Calculated properties

With GGA-PBEsol, we obtain for cubic barium fluoride a V/N of 20 Å3/atom. In the lab, it shows a volume of 19.86 Å³/atom (diffraction).